First-principles data

formula	symmetry	system	expt.	functional	computed band gap [eV]
FeSi-type ruthenium monosilicide	-	-	band gap = 0.31 eV (activated resistivity)	HSE06	0.75
MgCd₅S₄TeSe	No. 8	-	-	DD-RSH-CAM	2.02
La3Ni2In3	C2/m	-	-	r2SCAN	0.00
MoNi₆Cu	No. 123	-	-	r2SCAN	0.00
Ca₂Co₃Ag	No. 166	-	-	vdW-DF-C09	0.00
CsAlC₂S₂O₄	No. 2	-	-	HSE06	4.16
Fr₃Rb₂AgSbP	No. 160	on the lattice of Fr3K2AgSbP	-	HSE06	1.29
LiPtSc6I12	R-3	-	-	HSE06	0.63